We ran vdW-DF3-opt2 on monoclinic Sc$_{4}$BBrCl$_{4}$ (010) in C2/m, No. 12 (3.6 Å thick film) and found that its CBM depth below vacuum is 3.25 eV.
When Y3Ni7As4 in C2/m is calculated with DFT-r2SCAN, the 4p orbital population per As atom (occupied states) is 3.9 and the occupied As 4p band center relative to the Fermi level is -4.36 eV.
We ran PET-MAD-S 1.6+D3(BJ) (machine-learned potential) on rhombohedral SrPbSTe in R3m, No. 160 and found that its Voigt–Reuss–Hill shear modulus is 25.59 GPa, its E$_{VRH}$ is 64.41 GPa, its elastic constant C$_{11}$ is 76.57 GPa, its elastic constant C$_{12}$ is 25.79 GPa, its elastic constant C$_{13}$ is 32.55 GPa and its elastic constant C$_{33}$ is 65.73 GPa.
When monoclinic ordered Pb2SnSe0.5S0.5Te2 in C2, no. 5 is calculated with DFT-HSE06, the calculated band gap is 0.54 eV.
When a neutral Cs vacancy in CsPrS2 in P63/mmc (32-atom cell) is calculated with DFT-PBEsol, the electronic density of states near the Fermi level (within about 0.4 eV) is 1.451 states/eV per atom, the spin polarization near the Fermi level is 99.98 %, the total spin moment per cell is 15 μB and the maximum site-projected spin moment is 1.909 μB.
When cubic GaNi$_{2}$O$_{4}$ in Fd-3m, No. 227 is calculated with r²SCAN+U, the 3d orbital population per Ni atom (occupied states) is 8.1, the occupied Ni 3d band center relative to the Fermi level is -3.05 eV, the 4s orbital population per Ga atom (occupied states) is 0.5, the occupied Ga 4s band center relative to the Fermi level is -6.54 eV, the 4p orbital population per Ga atom (occupied states) is 0.7 and the occupied Ga 4p band center relative to the Fermi level is -4.59 eV.
We ran r²SCAN+rVV10 on monoclinic C$_{10}$H$_{16}$BrCuN$_{4}$Se$_{2}$ in C2/c, No. 15 and found that its effective electron mass in the b direction is 3.4 m_e, its electron effective mass at 7° from the a axis is 4.3 m_e and its effective electron mass at 7° to the ab-plane normal is 6.7 m_e.
We ran DFT-HSE06 on C12H8Cu3N14O6 in P-1 and found that its calculated band gap is 2.69 eV.
We ran r²SCAN+rVV10 on monoclinic C$_{3}$H$_{6}$N$_{8}$O in P2$_{1}$/c, No. 14 and found that its average volume per atom is 9.2 Å^3/atom. Experiment gives C3H6N8O (P21/c) a volume of 9.62 Å³/atom (116 K, diffraction).
We ran r²SCAN with HSE06 band edges on Nb on Ti's site in TiSiO4 in F-43m (remark: further charges may be stable) and found that its ZPL for capture of a valence-band hole (initial charge state 0) is 4.34 eV, its structural relaxation energy after a defect of charge 0 captures a hole is 1.05 eV, its mean phonon energy ħω for hole capture at q = 0 is 116 meV, its PL band maximum ħω_max for radiative capture of a VBM hole in charge state 0 is 3.30 eV and its emission FWHM at room temperature for hole capture in charge state 0 is 0.83 eV.
When the (100) surface of neodymium ruthenium germanide (NdRu2Ge2) in I4/mmm (4.2 Å film) is calculated with MACE-MPA-0 (machine-learned potential), the surface energy σ is 1.54 J m⁻².
When tetragonal Al$_{4}$Ni$_{15}$Ti in P4/mmm, No. 123 is calculated with DFT-r2SCAN, the net magnetization is 0.17 μ_B/atom.